Computed values

r²SCAN gives low kalsilite (AlKO₄Si) a high-frequency dielectric constant ε_∞ of 2.36, an ionic dielectric constant of 3.63, an optical refractive index of 1.54, a linear birefringence of 0.004, a reflectance in the transparent region below the gap of 0.045 and an electronic polarizability α_e of 7.49 Å³ per formula unit. Measurements on it find a refractive index of 1.542 (kalsilite, at 589 nm) and a size of the birefringence of 0.005 (kalsilite, at 589 nm).

HSE06 gives Bi2SiO5 [C2/c] a high-frequency dielectric constant ε_∞ of 4.37, an optical refractive index of 2.09, a linear birefringence of 0.092, a reflectance in the transparent region below the gap of 0.125 and an electronic polarizability α_e of 14.9 Å³ per formula unit.

r²SCAN and r²SCAN+rVV10 gives Sr5P3F [P63/mcm] (remark: has imaginary modes) a high-frequency dielectric constant ε_∞ of 6.99, an ionic dielectric constant of 33.4, an optical refractive index of 2.64, a linear birefringence of 0.112, a reflectance in the transparent region below the gap of 0.204 and an electronic polarizability α_e of 36.2 Å³ per formula unit.

HSE06 gives AgVP2Se6 [P1] a high-frequency dielectric constant ε_∞ of 7.75, an optical refractive index of 2.78, a linear birefringence of 0.733, a reflectance in the transparent region below the gap of 0.222 and an electronic polarizability α_e of 38.8 Å³ per formula unit.

r²SCAN+rVV10 and HSE06 gives Mg₄MnSTe₄ [#82] a high-frequency dielectric constant ε_∞ of 5.01, an ionic dielectric constant of 2.35, an optical refractive index of 2.24, a linear birefringence of 0.002, a reflectance in the transparent region below the gap of 0.146 and an electronic polarizability α_e of 41.6 Å³ per formula unit.

r²SCAN predicts that orthorhombic silver(I) thiocyanate has a high-frequency dielectric constant ε_∞ of 3.68, an ionic dielectric constant of 3.72, an optical refractive index of 1.92, a linear birefringence of 0.254, a reflectance in the transparent region below the gap of 0.099 and an electronic polarizability α_e of 9.12 Å³ per formula unit.

r²SCAN predicts that vaterite calcium carbonate [#15] (remark: has imaginary modes) has a high-frequency dielectric constant ε_∞ of 2.60, an optical refractive index of 1.61, a linear birefringence of 0.116, a reflectance in the transparent region below the gap of 0.055, an electronic polarizability α_e of 5.20 Å³ per formula unit and a largest ω_LO among the polar modes of 1572 cm-1. As measured, CaCO3 (R-3c) has an electronic permittivity of 2.63 (in the basal plane, infrared reflectance). As measured, CaCO3 (calcite) has a refractive index of 1.658 (at 589 nm, one index of a birefringent crystal). As measured, CaCO3 (calcite, R-3c) has a size of the birefringence of 0.172 (at 589 nm).

HSE06 gives the yttrium niobium iridium antimonide YNbIr₂Sb₂ [#31] a high-frequency dielectric constant ε_∞ of 15.0, an optical refractive index of 3.87, a linear birefringence of 0.042, a reflectance in the transparent region below the gap of 0.347 and an electronic polarizability α_e of 25.4 Å³ per formula unit.

r²SCAN gives the platinum gallium tantalum oxide PtGaTaO₆ [#102] a high-frequency dielectric constant ε_∞ of 6.05, an ionic dielectric constant of 11.7, an optical refractive index of 2.46, a linear birefringence of 0.183, a reflectance in the transparent region below the gap of 0.178 and an electronic polarizability α_e of 14.7 Å³ per formula unit.

r²SCAN and r²SCAN+rVV10 gives the barium titanium phosphide Ba₄TiP₄ [#218] a high-frequency dielectric constant ε_∞ of 7.78, an ionic dielectric constant of 10.3, an optical refractive index of 2.79, a linear birefringence of 0.000, a reflectance in the transparent region below the gap of 0.223 and an electronic polarizability α_e of 47.2 Å³ per formula unit.

HSE06 gives Al₅As₂PSe₃ [#25] a high-frequency dielectric constant ε_∞ of 6.44, an optical refractive index of 2.54, a linear birefringence of 0.017, a reflectance in the transparent region below the gap of 0.189 and an electronic polarizability α_e of 39.9 Å³ per formula unit.

HSE06 predicts that K2ReF8 [Pnma] has a high-frequency dielectric constant ε_∞ of 2.21, an optical refractive index of 1.49, a linear birefringence of 0.020, a reflectance in the transparent region below the gap of 0.038 and an electronic polarizability α_e of 10.8 Å³ per formula unit.

r²SCAN+U and HSE06 gives the magnesium manganese oxide Mg₃Mn₂O₈ [#64] a high-frequency dielectric constant ε_∞ of 3.81, an ionic dielectric constant of 6.60, an optical refractive index of 1.95, a linear birefringence of 0.034, a reflectance in the transparent region below the gap of 0.104 and an electronic polarizability α_e of 16.2 Å³ per formula unit.

PBEsol+U predicts that Ca4IrO6 [R-3c] has a high-frequency dielectric constant ε_∞ of 7.82, an ionic dielectric constant of 11.4, an optical refractive index of 2.80, a linear birefringence of 0.341, a reflectance in the transparent region below the gap of 0.224 and an electronic polarizability α_e of 22.8 Å³ per formula unit.

HSEsol predicts that the calcium lead selenide CaPb₃Se₄ [#65] has a high-frequency dielectric constant ε_∞ of 12.41, a lowest zone-centre optical mode frequency of 40 cm-1 and a top of the phonon spectrum at Γ with the LO–TO correction applied of 204 cm-1.

r²SCAN predicts that SrCa3Sn4O12 [Pm] has a high-frequency dielectric constant ε_∞ of 3.95, an ionic dielectric constant of 12.2, an optical refractive index of 1.99, a linear birefringence of 0.009, a reflectance in the transparent region below the gap of 0.109 and an electronic polarizability α_e of 29.9 Å³ per formula unit.

HSE06 predicts that EuB₂O₄ (europium(II) metaborate) [#60] has a high-frequency dielectric constant ε_∞ of 2.86, an optical refractive index of 1.69, a linear birefringence of 0.128, a reflectance in the transparent region below the gap of 0.066 and an electronic polarizability α_e of 7.80 Å³ per formula unit.

r²SCAN predicts that the strontium molybdenum nitride Sr₃MoN₄ [#15] has a high-frequency dielectric constant ε_∞ of 4.83, an ionic dielectric constant of 7.97, an optical refractive index of 2.20, a linear birefringence of 0.056, a reflectance in the transparent region below the gap of 0.140 and an electronic polarizability α_e of 20.1 Å³ per formula unit.

HSE06 predicts that Cu₂GeS₂Se₂Zn [#31] has a high-frequency dielectric constant ε_∞ of 7.15, an optical refractive index of 2.67, a linear birefringence of 0.040, a reflectance in the transparent region below the gap of 0.207 and an electronic polarizability α_e of 25.8 Å³ per formula unit.

HSE06 gives LaO₆SbSr₂ [#14] a high-frequency dielectric constant ε_∞ of 3.62, an optical refractive index of 1.90, a linear birefringence of 0.014, a reflectance in the transparent region below the gap of 0.097 and an electronic polarizability α_e of 16.8 Å³ per formula unit.

HSE06 gives In2CrF8 [C2/m] a high-frequency dielectric constant ε_∞ of 2.32, an optical refractive index of 1.52, a linear birefringence of 0.043, a reflectance in the transparent region below the gap of 0.043 and an electronic polarizability α_e of 10.7 Å³ per formula unit.

HSE06 predicts that H₂O₆P₂RbV [#36] has a high-frequency dielectric constant ε_∞ of 2.72, an optical refractive index of 1.65, a linear birefringence of 0.136, a reflectance in the transparent region below the gap of 0.060 and an electronic polarizability α_e of 13.8 Å³ per formula unit.

r²SCAN and HSE06 predicts that the yttrium ruthenium oxide Y₃RuO₆ [#148] has a high-frequency dielectric constant ε_∞ of 4.61, an ionic dielectric constant of 10.6, an optical refractive index of 2.15, a linear birefringence of 0.148, a reflectance in the transparent region below the gap of 0.133 and an electronic polarizability α_e of 17.0 Å³ per formula unit.

r²SCAN predicts that the barium silver titanium sulfide BaAg₂TiS₄ [#23] has a high-frequency dielectric constant ε_∞ of 7.19, an ionic dielectric constant of 7.90, an optical refractive index of 2.68, a linear birefringence of 0.096, a reflectance in the transparent region below the gap of 0.209 and an electronic polarizability α_e of 31.1 Å³ per formula unit.

HSE06 predicts that ZnNiF5 [C2/c] has a high-frequency dielectric constant ε_∞ of 2.86, an optical refractive index of 1.69, a linear birefringence of 0.212, a reflectance in the transparent region below the gap of 0.066 and an electronic polarizability α_e of 7.43 Å³ per formula unit.

r²SCAN predicts that the bismuth titanium oxide Bi₂TiO₅ [#36] has a high-frequency dielectric constant ε_∞ of 5.09, an ionic dielectric constant of 28.2, an optical refractive index of 2.26, a linear birefringence of 0.012, a reflectance in the transparent region below the gap of 0.149 and an electronic polarizability α_e of 17.1 Å³ per formula unit.

r²SCAN predicts that the barium hafnium titanium oxide Ba₂HfTiO₆ [#99] has a high-frequency dielectric constant ε_∞ of 4.77, an ionic dielectric constant of 40.5, an optical refractive index of 2.18, a linear birefringence of 0.071, a reflectance in the transparent region below the gap of 0.138 and an electronic polarizability α_e of 18.3 Å³ per formula unit.

HSE06 gives the bismuth indium fluoride BiInF₆ [#148] a high-frequency dielectric constant ε_∞ of 2.40, an optical refractive index of 1.55, a linear birefringence of 0.028, a reflectance in the transparent region below the gap of 0.046 and an electronic polarizability α_e of 10.3 Å³ per formula unit.

r²SCAN+rVV10 shifted to the HSE06 gap gives Li2Cu2PaTe4 [C2/m] a high-frequency dielectric constant ε_∞ of 12.3 and an α_dir(589 nm) of 16 per μm.

r²SCAN+U and HSE06 predicts that FeO₄Sb₂ [#135] (remark: has imaginary modes) has a high-frequency dielectric constant ε_∞ of 4.35, an optical refractive index of 2.09, a linear birefringence of 0.071, a reflectance in the transparent region below the gap of 0.124, an electronic polarizability α_e of 14.1 Å³ per formula unit and a largest ω_LO among the polar modes of 713 cm-1.

HSE06 gives the cadmium zinc sulfide CdZnS₂ [#31] a high-frequency dielectric constant ε_∞ of 5.14, an optical refractive index of 2.27, a linear birefringence of 0.029, a reflectance in the transparent region below the gap of 0.151 and an electronic polarizability α_e of 12.3 Å³ per formula unit.

r²SCAN and HSE06 predicts that the strontium copper fluoride SrCuF₅ [#15] has a high-frequency dielectric constant ε_∞ of 2.60, an ionic dielectric constant of 3.73, an optical refractive index of 1.61, a linear birefringence of 0.111, a reflectance in the transparent region below the gap of 0.055 and an electronic polarizability α_e of 8.88 Å³ per formula unit.